compound & symmetry & system & method & remark & result & expt. \\
\hline
MoZn$_7$ & Fm$\bar{3}$m & - & r2SCAN & - & average frequency weighted by the Mo partial VDOS 180 cm^-1; average frequency weighted by the Zn partial VDOS 136 cm^-1 & - \\
interface between Pt$_3$Hf and a-ZrO$_2$ & - & - & r2SCAN & a learned potential made the glass; this method failed a lab check: effective work function on HfO₂ & gate electrode EWF 4.64 eV & - \\
C21H15N3O & P-1 & - & r²SCAN+rVV10 & - & volume per atom 9.3 Å3/atom & - \\
Co2AlSi & P4/mmm & - & SevenNet-0 (machine-learned potential) & - & VRH shear modulus G 63.84 GPa; isotropic Young's modulus in the Voigt–Reuss–Hill (VRH) scheme 169.2 GPa; c$_{11}$ 259.5 GPa; c$_{12}$ 59.86 GPa; c$_{13}$ 152.2 GPa; c$_{33}$ 231.0 GPa & - \\
AlCo$_5$MoPt & Amm2 & - & EAM (force field) & - & volume per atom 12.5 Å3/atom & - \\
1T-CrTe$_2$ & - & - & HSE06 & doubtful: it includes the strain energy of another functional's geometry & E$_{form}$ -0.36 eV/atom & - \\
CaLaCrVO6 & Pc & - & r²SCAN+U & - & hole effective mass perpendicular to the bc plane 17 m_0; hole eff. mass (b direction) 18 m_0; effective hole mass along the crystallographic c axis 19 m_0 & - \\
FrO$_8$PtS$_2$ & P$\bar{1}$ & - & r2SCAN & - & hull distance 4 meV atom⁻¹; density 5.12 g/cm3; formation energy with SOC -1.336 eV/atom & - \\
Ba$_3$Ir$_4$Zn$_4$ & I$\bar{4}$3m & - & r2SCAN & - & colour parameter L* 80; a* 0.00; b* 11; C*$_{ab}$ 11 & - \\
1T-TiSe2 & P-3m1 & +1.5% uniaxial strain along [1-100] & vdW-DF & - & mean density of states in a window of roughly ±0.2 eV centred on E$_F$ 0.270 states/eV per atom; ⟨v$_F$⟩ 2.550 10⁵ m/s; total energy per atom referenced to zero strain 1.590 meV atom⁻¹; longitudinal stress in uniaxial tension (+) or compression (−) 1.386 GPa & - \\
In$_2$Sn$_5$V$_3$ & C2/m & - & r2SCAN & - & largest site-resolved magnetic moment 2.17 μB; saturation magnetisation μ_0M_s 0.00 T; abs(P(E$_F$)) 0.00 %; FM stabilisation energy against the most favourable competing order -242 meV per magnetic atom & - \\
LaAu2Ag2 & I4/mmm & (100) surface, 8.0 Å film & HSE06 & doubtful & mean density of states in a window of roughly ±0.2 eV centred on E$_F$ 0.352 states/eV per atom & - \\
Co$_2$H$_9$K$_3$ & P6$_3$/mmc & - & r2SCAN & - & avg. Bader vol. (K) 21.3 Å^3; avg. Bader vol. (Co) 11.8 Å^3; avg. Bader vol. (H) 10.2 Å^3 & - \\
HfO2 & Pca21 & Al on Hf's site next to Sr on Hf's site & HSE06 & the host may rearrange around Al_Hf–Sr_Hf(+3); the host may rearrange around Al_Hf(+1); the host may rearrange around Sr_Hf(+2) & E$_b$ (positive if bound) for Fermi level at the host's own trapped hole's level 0.82 eV & - \\
KSn2VBr8 & P-1 & - & r²SCAN+U+rVV10 shifted to the HSE06 gap & - & static refractive index n(0) 2.09; electronic contribution to the dielectric constant 4.39; 589 nm refractive index 2.23; Δn(λ → ∞) 0.094; optical anisotropy Δn (589 nm) 0.179; direct optical absorption onset E$_{onset}$ at 1 μm⁻¹ 2.28 eV & - \\
AgSnTe$_3$Y & Cmcm & - & r²SCAN+rVV10 & - & m$_e$*[010] 0.29 m_0; electron effective mass along the a axis 0.35 m_0; electron effective mass along the c axis 0.38 m_0 & - \\
film of CsBr(100) on MgO(100) & - & - & r²SCAN+rVV10 with HSE06 band edges & - & valence band offset ΔE$_v$ (positive if lower in MgO) -1.59 eV; conduction band offset ΔE$_c$ (positive if lower in MgO) -2.72 eV & - \\
CoF$_4$Mg & I$\bar{4}$2m & - & r²SCAN+U & - & logarithmic volume derivative of the magnetic moment 0.00; B 79.2 GPa & - \\
As$_2$Ba$_2$EuO$_8$ & R$\bar{3}$m & - & r2SCAN & - & conduction-band effective mass parallel to the ab plane 0.43 m_0; electron effective mass along the c axis 0.42 m_0 & - \\
parakeldyshite (Na2ZrSi2O7) & P-1 & - & r2SCAN & - & volume per atom 12.4 Å3/atom & volume = 12.61 Å³/atom (diffraction) \\
Ca$_2$H$_4$Ru & Cmcm & - & r2SCAN & - & volume per atom 13.1 Å3/atom & - \\
In$_4$IrPtSr$_2$ & Amm2 & on the lattice of Sr2CoIrIn4 & vdW-DF2 & - & mean density of states in a window of roughly ±0.2 eV centred on E$_F$ 0.548 states/eV per atom & - \\
film of GaSb(110) on Cu$_3$TaTe$_4$(110) & - & - & r²SCAN+rVV10 with HSE06 band edges & - & valence band offset ΔE$_v$ (positive if lower in Cu$_3$TaTe$_4$) 0.48 eV; conduction band offset ΔE$_c$ (positive if lower in Cu$_3$TaTe$_4$) -0.54 eV & - \\
NdS$_2$ & P2$_1$/c & at 300 K & r2SCAN & - & frequency at 50% cumulative lattice thermal conductivity for 100 nm grains 68 cm^-1; frequency at 90% cumulative lattice thermal conductivity for 100 nm grains 148 cm^-1 & - \\
FI$_3$Pu$_2$ & C2/m & - & r²SCAN+rVV10 & - & 6d orbital population per Pu atom (occupied states) 1.4; occupied Pu 6d band centre relative to the VBM -4.00 eV; 5f orbital population per Pu atom (occupied states) 5.7; occupied Pu 5f band centre relative to the VBM -0.81 eV; 5p orbital population per I atom (occupied states) 5.1; occupied I 5p band centre relative to the VBM -4.26 eV & - \\
HfTiMoRh & F-43m & - & r2SCAN & - & unscreened intraband plasma energy 5.09 eV; first (lowest) plasmon energy 13.49 eV; solar absorptivity of the opaque material 39 %; daylight transmission at 10 nm thickness 17 %; mean imaginary part of the interband dielectric function from 800 to 2500 nm 36 & - \\
Cl$_7$Ta$_3$Te & P$\bar{3}$m1 & - & r²SCAN+rVV10 & - & 3p orbital population per Cl atom (occupied states) 5.3; occupied Cl 3p band centre relative to the VBM -4.84 eV & - \\
Ba3(BO3)P & P63/mmc & B vacancy & HSE06 & - & (-1/-3) thermodynamic transition level above the valence band edge 0.64 eV; (-1/-3) thermodynamic transition level below the conduction band edge 1.63 eV & - \\
NaLaPd2In4 & Amm2 & - & r2SCAN & - & imaginary dielectric function ε$_2$ (interband only) at 3 eV 12; imaginary dielectric function ε$_2$ (interband only) at 5 eV 5.1 & - \\
CoKO$_8$Se$_2$ & C2/m & - & r²SCAN+U & - & total magnetic moment per atom 0.00 Bohr magnetons per atom & - \\
BrIP$_2$Zn$_4$ & I$\bar{4}$ & - & r2SCAN & - & lowest optical phonon frequency at Γ (imaginary shown as negative) 35.03 cm^-1; mean clamped-ion dielectric constant 6.146; static refractive index n(0) averaged over directions 2.479; birefringence (n$_e$ − n$_o$) 0.003 & - \\
CaO$_5$PbZr & P$\bar{1}$ & +2.4% uniaxial strain along [100] & r2SCAN & - & volume per atom 14.3 Å3/atom & - \\